First-principles data

compound & space group & system & expt. & functional & remark & result \\
\hline
FeCo2Be & Fm-3m & transition: Curie & - & PBE linear response, mean field & - & linear-response mean-field estimate of the Curie point 1283 K \\
L12 LaPd3 & Pm-3m & - & volume 18.85 Å³/atom (diffraction) & SevenNet-0 (machine-learned potential) & - & V/N 19 A^3/atom \\
Mn$_3$FeGeAs & P4mm, no. 99 & - & - & r²SCAN & - & theoretical density 7.24 g cm⁻³; cohesion energy 3.64 eV atom⁻¹; density of states at the Fermi level 0.521 per eV per atom \\
IrCuAl2 & P4/mmm & - & - & r²SCAN & without LO-TO splitting & highest-frequency Γ mode without LO–TO splitting 402 cm-1 \\
ordered Sn$_{0.75}$Ge$_{0.25}$O$_2$ & Immm, no. 71 & +0.75% [010]/[100] shear strain & - & HSE06@PBE & - & calculated energy gap 2.4 eV \\
2H-silicon carbide & - & - & - & PBE & - & magnetic moment 0.0 μB per atom \\
Sr2ZrO4 & Pbca & - & - & r²SCAN & - & electron DOS mass 1.05 m_e; electron effective mass in the lightest direction 0.48 m_e; maximum directional electron effective mass 6.82 m_e; energy of the next band above the CBM at the same k-point, relative to the CBM 0.07 eV; hole density-of-states effective mass 12.00 m_e; effective hole mass m$_h$* along the direction of smallest mass 2.19 m_e \\
CaNi$_2$P$_2$ & I4/mmm, no. 139 & - & - & PBEsol & - & DOS within ~0.2 eV of E$_F$ 0.425 states/eV per atom; Voigt–Reuss–Hill shear modulus 81.56 GPa; isotropic Young's modulus in the Voigt–Reuss–Hill (VRH) scheme 202.8 GPa; second-order elastic constant C$_{11}$ 249.4 GPa; second-order elastic constant C$_{12}$ 53.04 GPa; second-order elastic constant C$_{13}$ 85.38 GPa \\
TiPtAl$_2$ & P3m1, no. 156 & - & - & PBEsol & without LO-TO splitting & highest-frequency Γ mode without LO–TO splitting 338 cm-1 \\
hafnium silicon telluride (HfSiTe) & P4/nmm, no. 129 & - & - & anisotropic Eliashberg theory in PBEsol & - & T$_c$ obtained by solving the anisotropic Eliashberg equations 0.0 K \\
Cu$_3$OI & Pm-3m, no. 221 & - & - & WC & - & DOS within ~0.2 eV of E$_F$ 0.317 states/eV per atom \\
Sc$_2$Ir$_5$P$_2$ & P4/mmm, no. 123 & - & - & r²SCAN & - & energy relative to the most stable decomposition products -38 meV per atom; density of states at the Fermi level 0.33 per eV per atom \\
In$_3$SbTe & I4$_1$md, no. 109 & spin-restricted & - & r2SCAN+rVV10 & - & theoretical density 5.43 g cm⁻³; cohesion energy 2.80 eV atom⁻¹; density of states at the Fermi level 0.204 per eV per atom \\
CaCo$_2$P$_2$ & I4/mmm, no. 139 & - & - & r²SCAN & - & theoretical density 5.20 g cm⁻³; cohesion energy 4.52 eV atom⁻¹; density of states at the Fermi level 0.44 per eV per atom \\
Gd$_2$NCl$_2$ & P3m1, no. 156 & - & - & r2SCAN+rVV10 & - & V/N 21 A^3/atom \\
CuMnP$_2$S$_6$ & C2, no. 5 & - & - & r2SCAN+rVV10 & - & V/N 20 A^3/atom \\
gallium arsenide (GaAs) & - & -3% biaxial strain in (001), no Poisson relaxation & unstrained GaAs (cubic, F-43m): band gap 1.4 eV (298 K) & HSE06 & - & calculated minimum direct band gap 1.864 eV \\
Li2Y2HgTeSe4 & R3m & - & - & r2SCAN+D4 & - & theoretical density 5.27 g cm⁻³; density of states at the Fermi level 0.078 per eV per atom \\
tin tungstate (SnWO$_4$) & I4$_1$md, no. 109 & - & - & r²SCAN & - & theoretical density 8.451 g cm⁻³; avg. NN distance r$_{NN}$ 2.005 Å; lattice parameter along the a axis 6.656 Å; unit-cell parameter c 6.502 Å; average distance between Sn and its 6 nearest neighbours 2.125 Å; average distance between W and its 6 nearest neighbours 2.003 Å \\
Cd$_3$F$_2$Cl$_4$ & I4/mmm, no. 139 & - & - & r²SCAN & - & orientationally averaged electronic relative permittivity ε$_r$,∞ 2.656 \\
RuPtAgTa & F-43m & - & - & PBE & - & average electron speed at the Fermi level 4.722 10⁵ m/s \\
HfSSe & Cm & sheet, 2 layers & - & r²SCAN & - & surface ionization energy 6.0 eV \\
C2N4S2 & C2/m & - & - & r2SCAN+D4 & - & theoretical density 1.97 g cm⁻³; energy relative to the most stable decomposition products 379 meV per atom \\
antiperovskite Sc$_3$BPb & - & - & - & PBEsol & - & Voigt–Reuss–Hill shear modulus 70.43 GPa; isotropic Young's modulus in the Voigt–Reuss–Hill (VRH) scheme 165.5 GPa; second-order elastic constant C$_{11}$ 199.2 GPa; second-order elastic constant C$_{12}$ 27.74 GPa; second-order elastic constant C$_{44}$ 61.75 GPa; isotropic Poisson ratio (VRH) 0.175 \\
Ac$_2$Pt$_3$Si & R-3m, no. 166 & - & - & r²SCAN & - & calculated energy gap 0.0 eV \\
NaGeI$_3$ & R3c, no. 161 & - & - & r2SCAN+rVV10 & - & V/N 36 A^3/atom \\
K$_2$PbNi$_2$(CN)$_4$ & I4/mmm, no. 139 & - & - & r²SCAN & the magnetic order is undecided & max. atomic moment 0.05 μ_B; μ_0M_s 0.00 T; abs(P(E$_F$)) 11 %; magnetic energy difference ΔE = E$_{other}$ − E$_{FM}$ (lowest-energy other order) 1 meV per magnetic atom \\
Na12Ti2SiS12 & P-421c & gap: HSE06, wavelength: 589, thickness: 500 & - & r2SCAN with independent particles and HSE06's gap, where absorption reaches 1 per μm & - & absorption onset (α = 1 μm⁻¹) 3.46 eV \\
orthorhombic perovskite potassium cadmium fluoride & - & - & - & r2SCAN, an upper bound & - & ferroelectric double-well depth 0.0 meV per atom; polarisation switching energy barrier E$_b$ 0.0 meV per atom \\
Ta$_5$WSe$_3$ & Pmmn, no. 59 & - & - & r2SCAN+rVV10 & - & magnetic moment 0.0 μB per atom \\
Mg$_3$TaON$_3$ & Cm, no. 8 & start: r²SCAN & - & G0W0 from r2SCAN & - & minimum over k of E$_c$(k) − E$_v$(k) in r2SCAN-based G0W0 2.29 eV; minimum direct gap minus fundamental gap from G0W0 on top of r2SCAN 0.00 eV \\
CaNi$_2$(BO$_3$)$_2$ & Pnnm, no. 58 & - & - & r2SCAN+U & - & theoretical density 4.21 g cm⁻³ \\